r2SCAN with HSE06 band edges run on fergusonite YNbO4 (space group C2/c, monoclinic), H_{i} defect, in the growth that favours it most (remark: further charges may be stable) finished: formation energy (charge +1, Fermi level at VBM) = -1.87 eV, formation energy (charge 0, Fermi level at VBM) = 2.34 eV, formation energy (charge -1, Fermi level at VBM) = 6.12 eV
AM05 run on rutile-type OsO2 finished: average volume per atom = 11 Å³/atom [observed: volume = 10.75 Å³/atom (diffraction)]
r2SCAN+rVV10 run on Ta2TeSe8 (space group I422, tetragonal) finished: 5d orbital population per Ta atom (occupied states) = 3.9, 5s orbital population per Te atom (occupied states) = 1.9, occupied Te 5s band center relative to the Fermi level = -11.07 eV, 5p orbital population per Te atom (occupied states) = 4.1, occupied Te 5p band center relative to the Fermi level = -2.55 eV, 4p orbital population per Se atom (occupied states) = 4.2
r2SCAN+rVV10 run on CsNpSnSe3 (space group P21/m, monoclinic) finished: average volume per atom = 36 Å³/atom